compound; symmetry; case; method; remark; result; experiment
SnMn2Tl2S6; C2/m; -; r²SCAN; -; "size of the spin moment per manganese atom with spin-orbit interaction included 3.80 Bohr magnetons; net spin moment with SOC 7.99 μB per formula unit"; -
PdS2O7; P2_1/c; -; HSE06; -; "calculated smallest direct gap 2.09 eV; calculated band gap with SOC 2.10 eV"; -
alpha-GeSe; Pnma; -; r²SCAN+rVV10; -; "maximum phonon frequency 237 cm⁻¹; average phonon wavenumber 134 cm⁻¹; Debye temperature ΘD based on the mean phonon frequency ⟨ω⟩ 257 K; largest gap in the vibrational density of states (VDOS) 39 cm⁻¹; phonon zero-point energy EZP 25.0 meV atom⁻¹; mass-specific isochoric heat capacity at 298 K 0.316 kJ/(kg K)"; -
beta-HfNBr; -; -; r²SCAN+rVV10; -; "rigidity modulus 27.1 GPa; Young's modulus 70.4 GPa; Poisson's ratio ν 0.30; mass density 8.23 g/cm³; bulk modulus of elasticity 43.0 GPa; AU 5.3"; -
NiMgGeO4; Imma; at 300 K; r²SCAN+U; -; "a-axis lattice thermal conductivity of a single 100 nm grain 13 W/m·K; κL along b in a single 100 nm grain 16 W/m·K; grain-interior phonon thermal conductivity parallel to c at 100 nm grain size 13 W/m·K"; -
C4H7ClN2Na2O4S; Imma; electron transport; r²SCAN + spin-orbit coupling; -; "thermopower S with 1e+18 carriers/cm³ at 300 K -626 uV/K; thermopower S with 1e+19 carriers/cm³ at 300 K -428 uV/K; thermopower S with 1e+20 carriers/cm³ at 300 K -230 uV/K; thermopower S with 1e+21 carriers/cm³ at 300 K -58 uV/K"; -
defect chalcopyrite Al2CdTe4; I-4; missing Te atom (VTe); HSE06; -; "(2+/0) thermodynamic transition level above the valence band edge 0.84 eV; (2+/0) thermodynamic transition level below the conduction band edge 1.74 eV; (0/-) thermodynamic transition level above the valence band edge 1.68 eV; (0/-) thermodynamic transition level below the conduction band edge 0.89 eV; (-/2-) thermodynamic transition level above the valence band edge 1.84 eV; (-/2-) thermodynamic transition level below the conduction band edge 0.73 eV"; -
wurtzite-stannite MgCu2SiSe4; -; electron transport; HSE06 + spin-orbit coupling; -; "thermopower S with 1e+18 carriers/cm³ at 900 K -448 uV/K; thermopower S with 1e+19 carriers/cm³ at 900 K -260 uV/K; thermopower S with 1e+20 carriers/cm³ at 900 K -142 uV/K"; -
Ho2S3; Pnma; -; r²SCAN; -; VB1–VB2 splitting 0.23 eV; -
ScInTe3; Cmc21; holes; r²SCAN + spin-orbit coupling; The undoped crystal's own electrons and holes change the coefficient by 10 μV/K or more up to 10¹⁸ per cm³ at 600 K and up to 10¹⁹ at 900 K, and the second set's often at heavier doping and lower temperature too. Those values hang on the gap, and on giving electrons and holes the same relaxation time. r2SCAN usually makes a gap too narrow. HSE06 gives these bands a gap of 0.86 eV; "thermopower S with 1e+18 carriers/cm³ at 900 K 43 uV/K; thermopower S with 1e+19 carriers/cm³ at 900 K 248 uV/K; thermopower S with 1e+20 carriers/cm³ at 900 K 188 uV/K; thermopower S with 1e+21 carriers/cm³ at 900 K 57 uV/K"; -
phosphorene/MoxW1−xS2 (x = 0.5) vdW heterojunction; -; -; r²SCAN+rVV10 with HSE06 band edges; this method failed a lab check: barrier for holes; VBO (Mo0.5W0.5S2 − phosphorene) -0.652 eV; -
AuPdRhPu; Pmmm; -; r²SCAN; -; "electric field gradient Vzz at Rh -8.80 ×10²¹ V/m²; electric field gradient Vzz at Pd -9.63 ×10²¹ V/m²; Pd NQCC (absolute value) 154 MHz; highest-frequency Pd NQR line 46.0 MHz"; -
PuY2Cs3Se6; C2/m; -; r²SCAN+rVV10; -; "density of states effective mass for electrons 6.7 mₑ; conduction band effective density of states Nc at 300 K 4.3e+20 cm^-3; ΔE to next CB (same spin) 0.06 eV; energy separation to the opposite-spin conduction band minimum 0.44 eV; hole effective mass mh* 45 mₑ; effective hole mass for density of states calculations 13 mₑ"; -
SrAuZn2Al; Imm2; -; r²SCAN; -; "width of the hyperbolic region 0.00 eV; average interband dielectric loss factor ε″ over the 800–2500 nm band 30"; -
GeTe; P4/m; (110) surface, 13.8 Å film; r²SCAN; -; conduction band minimum below the vacuum level 4.46 eV; GeTe (R3m): surface electron affinity 4.2 eV (2e+20 carriers per cm³, from Al-Al2O3-GeTe junction, tunnelling)
Al2PSb; C2/m; -; PBEsol; -; lowest q = 0 optical phonon frequency ν_opt (minus sign if imaginary) 109.3 cm⁻¹; -
Pb2O3; P21/c; -; SCAN; -; ΔHf -0.98 eV atom⁻¹; formation enthalpy -491.7 kJ/mol (298 K)
In2AgNi2; P4/mbm; -; r²SCAN; -; worst-axis resistivity scaling figure of merit ρ0 × λ 16.4 ×10⁻¹⁶ Ω m²; -
CoK2Cl4; P2_1/c; -; r²SCAN+U+rVV10; -; calculated band gap 3.71 eV; -
RuBr3; P6_3/mcm; -; r²SCAN+rVV10; -; bulk modulus B0 20 GPa; RuBr3 (alpha, rhombohedral honeycomb layered, R-3): bulk modulus 19.8 GPa (300 K, high-pressure synchrotron powder XRD)
Ac2Sb3S2; Cmcm; -; r²SCAN; -; volume 29.6 Å^3/atom; -
LaTiNbIr2; I-4m2; -; r²SCAN; -; "plasma frequency ωp 3.79 eV; RMS Fermi velocity 4.52 ×10⁵ m/s; resistivity–mean free path product (ρλ) 16.0 ×10⁻¹⁶ Ω m²; ωp,min 2.51 eV; maximum plasma frequency 4.29 eV; electrical resistivity times electron mean free path (ρ·λ) for transport along the best axis 12.7 ×10⁻¹⁶ Ω m²"; -
Zn7Se2Te5; R3m; -; PET-MAD-S 1.6 (machine-learned potential); -; volume 26.8 Å^3/atom; -
LaCaSi2; Pmc2_1; -; r²SCAN; -; "rigidity modulus 43.9 GPa; Young's modulus 107 GPa; Poisson's ratio ν 0.22; mass density 3.94 g/cm³; bulk modulus of elasticity 64.4 GPa; AU 0.13"; -
CaSr6Ba12; R-3; -; r²SCAN; -; "μ_0M_s 0.005 T; spin polarization at EF -22 %"; -
MnRhPd14; Amm2; -; r²SCAN; -; "worst-axis resistivity scaling figure of merit ρ0 × λ 13.6 ×10⁻¹⁶ Ω m²; degree of transport spin polarisation 34 %"; -
RhPt2MgO6; Cmmm; -; HSE06; -; maximum absolute local magnetic moment on Rh (atomic-sphere integration) 0.67 Bohr magnetons; -
Mn2HfN; P4/nmm; -; r²SCAN; -; "maximum magnetic moment on an individual atom 3.61 Bohr magnetons; μ_0M_s 0.00 T; Fermi-level spin polarization magnitude 0.00 %"; -
Li6AsS5I; Cc; -; r²SCAN; -; "rigidity modulus 15.6 GPa; Young's modulus 39.3 GPa; Poisson's ratio ν 0.26; mass density 2.50 g/cm³; bulk modulus of elasticity 27.6 GPa; AU 0.04"; -
C10H4Br4N2; Cc; at 6 GPa; r²SCAN+D3(BJ)-ATM; doubtful; hole eff. mass (directional harmonic avg.) 2.115 mₑ; -
orthorhombic Sb2Se3(101) covered by tetragonal Ba2SnO4(001); -; -; r²SCAN+rVV10; -; "ideal work of separation 0.263 J/m2; shortest nearest-neighbor distance across the interface 2.86 Å; interfacial dipole shift -0.872 eV"; -
In2Se; P-3m1; -; Boltzmann equation in r²SCAN+rVV10; -; r2SCAN BTE mode-averaged phonon linewidth normalized by frequency at 300 K 6.01 %; -